At the r²SCAN+rVV10 shifted to the HSE06 gap level, Pb3GeBr6Cl2 [C2/m] shows a long-wavelength limit of the optical refractive index n∞ of 2.23, an optical permittivity ε_opt of 4.97, a RI at 589 nm of 2.36, a birefringence in the long-wavelength limit of 0.085, a Δn(589 nm) of 0.106 and an Abbe's number of 11. At the r²SCAN shifted to the HSE06 gap level, AgPtAuF6 [P-31c] shows a long-wavelength limit of the optical refractive index n∞ of 1.99, an optical permittivity ε_opt of 3.95, a RI at 589 nm of 2.13, a birefringence in the long-wavelength limit of 0.119, a Δn(589 nm) of 0.147 and an E_onset (direct absorption, α = 1/μm) of 3.08 eV. At the r²SCAN shifted to the HSE06 gap level, Na6ZnO4 [P63mc] shows a long-wavelength limit of the optical refractive index n∞ of 1.69, an optical permittivity ε_opt of 2.85, a RI at 589 nm of 1.75, a birefringence in the long-wavelength limit of 0.023, a Δn(589 nm) of 0.028 and an Abbe's number of 14. At the r²SCAN+rVV10 shifted to the HSE06 gap level, NaSbBr4 [C2] shows a long-wavelength limit of the optical refractive index n∞ of 2.14, an optical permittivity ε_opt of 4.60, a RI at 589 nm of 2.28, a birefringence in the long-wavelength limit of 0.102, a Δn(589 nm) of 0.122 and an Abbe's number of 11. According to r²SCAN+U shifted to the HSE06 gap, Mn3O4F2 [P1] has a long-wavelength limit of the optical refractive index n∞ of 2.46, an optical permittivity ε_opt of 6.06, a RI at 589 nm of 2.70, a birefringence in the long-wavelength limit of 0.159, a Δn(589 nm) of 0.231 and an E_onset (direct absorption, α = 1/μm) of 1.71 eV. At the r²SCAN shifted to the HSE06 gap level, cubic ZnIn2S4 [Fd-3m] shows a long-wavelength limit of the optical refractive index n∞ of 2.51, an optical permittivity ε_opt of 6.32, a RI at 589 nm of 2.67, an E_onset (direct absorption, α = 1/μm) of 2.75 eV, a calculated absorption onset relative to the band gap of 0.39 eV and an E_onset (direct absorption, α = 10/μm) of 3.84 eV. In experiments on ZnIn2S4 (R3m), the refractive index is 2.5 (single crystal, at 480 nm, interference fringes at 10 micrometre wavelength). In experiments on ZnIn2S4 (layered), the electronic permittivity is 6 (in the basal plane, 300 K, infrared). At the r²SCAN+rVV10 shifted to the HSE06 gap level, RbSn3Cl7 [C2/m] shows a long-wavelength limit of the optical refractive index n∞ of 2.16, an optical permittivity ε_opt of 4.65, a RI at 589 nm of 2.28, a birefringence in the long-wavelength limit of 0.136, a Δn(589 nm) of 0.189 and an Abbe's number of 12. At the r²SCAN+U shifted to the HSE06 gap level, Ra2FePaO6 [Fm-3m] shows a long-wavelength limit of the optical refractive index n∞ of 2.12, an optical permittivity ε_opt of 4.51, a RI at 589 nm of 2.19, an Abbe's number of 24, an E_onset (direct absorption, α = 1/μm) of 3.70 eV and a calculated absorption onset relative to the band gap of 0.19 eV. At the r²SCAN+rVV10 shifted to the HSE06 gap level, CoNbTe2 [P3m1] shows a long-wavelength limit of the optical refractive index n∞ of 3.99, an optical permittivity ε_opt of 15.9, a RI at 589 nm of 4.04, a birefringence in the long-wavelength limit of 0.663, a Δn(589 nm) of 0.891 and an E_onset (direct absorption, α = 1/μm) of 1.26 eV. According to r²SCAN shifted to the HSE06 gap, MgHg(SeO4)2 [C2/m] has a long-wavelength limit of the optical refractive index n∞ of 1.78, an optical permittivity ε_opt of 3.17, a RI at 589 nm of 1.81, a birefringence in the long-wavelength limit of 0.059, a Δn(589 nm) of 0.064 and an Abbe's number of 38. At the r²SCAN+rVV10 shifted to the HSE06 gap level, Cs4CeAc3S8 [R-3m] shows a long-wavelength limit of the optical refractive index n∞ of 1.95, an optical permittivity ε_opt of 3.79, a RI at 589 nm of 1.99, a birefringence in the long-wavelength limit of 0.054, a Δn(589 nm) of 0.061 and an Abbe's number of 31. At the r²SCAN shifted to the HSE06 gap level, K3Tl3ZrO8 [R-3m] shows a long-wavelength limit of the optical refractive index n∞ of 2.03, an optical permittivity ε_opt of 4.13, a RI at 589 nm of 2.13, a birefringence in the long-wavelength limit of 0.199, a Δn(589 nm) of 0.251 and an E_onset (direct absorption, α = 1/μm) of 2.85 eV. According to r²SCAN+U shifted to the HSE06 gap, BaLa4Cr4TiO15 [Cmmm] has a long-wavelength limit of the optical refractive index n∞ of 2.26, an optical permittivity ε_opt of 5.09, a RI at 589 nm of 2.33, a birefringence in the long-wavelength limit of 0.020, a Δn(589 nm) of 0.028 and an Abbe's number of 23. At the r²SCAN+U shifted to the HSE06 gap level, Y2V2O7 [P-1] shows a long-wavelength limit of the optical refractive index n∞ of 2.20, an optical permittivity ε_opt of 4.84, a RI at 589 nm of 2.07, a birefringence in the long-wavelength limit of 0.604, a Δn(589 nm) of 0.323 and an E_onset (direct absorption, α = 1/μm) of 1.71 eV. At the r²SCAN+rVV10 shifted to the HSE06 gap level, C26H24MnN6O2S2 [P-1] shows a long-wavelength limit of the optical refractive index n∞ of 1.78, an optical permittivity ε_opt of 3.16, a RI at 589 nm of 1.81, a birefringence in the long-wavelength limit of 0.351, a Δn(589 nm) of 0.382 and an Abbe's number of 30. At the r²SCAN+U shifted to the HSE06 gap level, TlCoF5 [C2/c] shows a long-wavelength limit of the optical refractive index n∞ of 1.66, an optical permittivity ε_opt of 2.77, a RI at 589 nm of 1.73, a birefringence in the long-wavelength limit of 0.130, a Δn(589 nm) of 0.195 and an E_onset (direct absorption, α = 1/μm) of 2.69 eV. According to r²SCAN+rVV10 shifted to the HSE06 gap, KSr3Br7 [C2/m] has a long-wavelength limit of the optical refractive index n∞ of 1.75, an optical permittivity ε_opt of 3.05, a RI at 589 nm of 1.78, a birefringence in the long-wavelength limit of 0.023, a Δn(589 nm) of 0.026 and an Abbe's number of 35. At the r²SCAN shifted to the HSE06 gap level, Ba5Bi2O9(O2) [C2] shows a long-wavelength limit of the optical refractive index n∞ of 1.98, an optical permittivity ε_opt of 3.91, a RI at 589 nm of 2.03, a birefringence in the long-wavelength limit of 0.048, a Δn(589 nm) of 0.052 and an E_onset (direct absorption, α = 1/μm) of 3.14 eV. At the r²SCAN+rVV10 shifted to the HSE06 gap level, C8H8OS2 [P-1] shows a long-wavelength limit of the optical refractive index n∞ of 2.04, an optical permittivity ε_opt of 4.16, a RI at 589 nm of 2.25, a birefringence in the long-wavelength limit of 0.840, a Δn(589 nm) of 1.259 and an E_onset (direct absorption, α = 1/μm) of 2.86 eV. According to r²SCAN shifted to the HSE06 gap, Mg2AuInS4 [I-42m] has a long-wavelength limit of the optical refractive index n∞ of 2.32, an optical permittivity ε_opt of 5.37, a RI at 589 nm of 2.54, a birefringence in the long-wavelength limit of 0.054, a Δn(589 nm) of 0.130 and an E_onset (direct absorption, α = 1/μm) of 2.19 eV. According to r²SCAN+U shifted to the HSE06 gap, TlCeCu2F8 [I422] has a long-wavelength limit of the optical refractive index n∞ of 1.87, an optical permittivity ε_opt of 3.51, a birefringence in the long-wavelength limit of 0.204, a Δn(589 nm) of 1.772 and an E_onset (direct absorption, α = 1/μm) of 1.92 eV. According to r²SCAN+U shifted to the HSE06 gap, PbCo(SeO3)2 [Pna21] has a long-wavelength limit of the optical refractive index n∞ of 2.06, an optical permittivity ε_opt of 4.23, a RI at 589 nm of 2.11, a birefringence in the long-wavelength limit of 0.107, a Δn(589 nm) of 0.116 and an Abbe's number of 27. According to r²SCAN shifted to the HSE06 gap, half-Heusler DyNiBi (remark: 4f levels left out) has a long-wavelength limit of the optical refractive index n∞ of 4.22, an optical permittivity ε_opt of 17.8, a RI at 589 nm of 4.79, an E_onset (direct absorption, α = 1/μm) of 1.17 eV, a calculated absorption onset relative to the band gap of 0.86 eV and an E_onset (direct absorption, α = 10/μm) of 1.41 eV. At the r²SCAN+rVV10 shifted to the HSE06 gap level, Cs3Sc2PuTe6 [C2/m] shows a long-wavelength limit of the optical refractive index n∞ of 2.53, an optical permittivity ε_opt of 6.38, a RI at 589 nm of 2.79, a birefringence in the long-wavelength limit of 0.189, a Δn(589 nm) of 0.329 and an E_onset (direct absorption, α = 1/μm) of 2.01 eV. According to r²SCAN+rVV10 shifted to the HSE06 gap, K3NdTb2Te6 [C2/m] has a long-wavelength limit of the optical refractive index n∞ of 2.50, an optical permittivity ε_opt of 6.27, a RI at 589 nm of 2.82, a birefringence in the long-wavelength limit of 0.181, a Δn(589 nm) of 0.333 and an E_onset (direct absorption, α = 1/μm) of 2.76 eV. At the r²SCAN+rVV10 shifted to the HSE06 gap level, Ba2CdSbP [P21/m] shows a long-wavelength limit of the optical refractive index n∞ of 3.04, an optical permittivity ε_opt of 9.23, a RI at 589 nm of 3.90, a birefringence in the long-wavelength limit of 0.461, a Δn(589 nm) of 0.687 and an E_onset (direct absorption, α = 1/μm) of 1.50 eV. According to r²SCAN shifted to the HSE06 gap, KPrPdO3 [C2/m] has a long-wavelength limit of the optical refractive index n∞ of 2.15, an optical permittivity ε_opt of 4.62, a RI at 589 nm of 2.25, a birefringence in the long-wavelength limit of 0.283, a Δn(589 nm) of 0.376 and an E_onset (direct absorption, α = 1/μm) of 3.33 eV. At the r²SCAN+U shifted to the HSE06 gap level, ganomalite (Ca5Pb9MnSi9O33) shows a long-wavelength limit of the optical refractive index n∞ of 1.89, an optical permittivity ε_opt of 3.55, a RI at 589 nm of 1.93, a birefringence in the long-wavelength limit of 0.009, a Δn(589 nm) of 0.011 and an Abbe's number of 30. Experiment gives Ca5Pb9MnSi9O33 (P-6) a refractive index of 1.945 (ganomalite, at 589 nm, along c). According to r²SCAN+rVV10 shifted to the HSE06 gap, Rb6BrCl5 [C2/m] has a long-wavelength limit of the optical refractive index n∞ of 1.56, an optical permittivity ε_opt of 2.42, a RI at 589 nm of 1.57, a birefringence in the long-wavelength limit of 0.000, a Δn(589 nm) of 0.000 and an Abbe's number of 48. According to r²SCAN+U shifted to the HSE06 gap, K3FeO3 [C2/m] has a long-wavelength limit of the optical refractive index n∞ of 1.72, an optical permittivity ε_opt of 2.97, a RI at 589 nm of 1.76, a birefringence in the long-wavelength limit of 0.097, a Δn(589 nm) of 0.115 and an Abbe's number of 23. At the r²SCAN+rVV10 shifted to the HSE06 gap level, CsAuI2Br [I4/mmm] shows a long-wavelength limit of the optical refractive index n∞ of 3.42, an optical permittivity ε_opt of 11.7, a birefringence in the long-wavelength limit of 1.741, a Δn(589 nm) of 1.518, an E_onset (direct absorption, α = 1/μm) of 0.79 eV and a calculated absorption onset relative to the band gap of 0.03 eV. According to r²SCAN+rVV10 shifted to the HSE06 gap, C15H19NO3 [P21] has a long-wavelength limit of the optical refractive index n∞ of 1.67, an optical permittivity ε_opt of 2.80, a RI at 589 nm of 1.70, a birefringence in the long-wavelength limit of 0.115, a Δn(589 nm) of 0.127 and an Abbe's number of 40.